Calculated properties

| crystal | symmetry | system | theory | average volume per atom [Å³ per atom] | measured |
|---|---|---|---|---|---|
| TeO3 | P321 | - | r2SCAN+rVV10 | 11 | TeO3 (R-3c): volume = 11.35 Å³/atom (diffraction) |
| Hf4Zn2Al5 | P2/m | - | r2SCAN | 18 | - |
| MnPt7 | I4/mmm | - | PBEsol | 15 | - |
| orthorhombic molybdenum monoboride | - | - | MACE-MPA-0 (machine-learned potential) | 10 | MoB (I41/amd): volume = 10.23 Å³/atom (diffraction) |
| ZrNbCAs | P-3m1 | P-3m1 order with 10% unlike pairs | PET-MAD-S 1.6 (machine-learned potential) | 15 | - |
| Cs4ZnCdSb2H2 | Pm | +1% uniaxial strain along [001] | HSE06 | 38 | - |
| BaAgPSe4 | I-4 | - | HSE06 | 34 | - |
| Ce2NiGa12 | P4/nbm | - | r2SCAN | 19 | volume = 18.83 Å³/atom (298 K, diffraction) |